DFT results

At the r²SCAN level, CuMgGe2O6 (C2/c) shows a B_0 of 108 GPa.
According to MACE-MPA-0 (machine-learned potential), BaPtGaSn2 (Imm2) has a B_0 of 54 GPa.
At the HSE06 level, Ta2CrRu (P4/mmm) shows a B_0 of 265 GPa.
At the PBEsol, Reuss's bound at 300 K, on the crystal relaxed again in that level, orthorhombic calcium zirconate (Pnma) shows a B_0 of 154 GPa. Measurements on CaZrO3 (Pnma) find a bulk modulus of 154 GPa (high-pressure diffraction).
At the r²SCAN level, Na3Y(CO3)3 (Ama2) shows a B_0 of 71 GPa.
According to r²SCAN+rVV10, KInBr4 (potassium tetrabromoindate) (Pnna) has a B_0 of 14 GPa.
According to r²SCAN, CoRhAs (P4/nmm) has a B_0 of 201 GPa.
At the r²SCAN+U level, spinel magnesium ferrite shows a B_0 of 174 GPa. When MgFe2O4 (Fd-3m) is measured, the bulk modulus is 170.5 GPa (spinel, 300 K, powder XRD equation of state).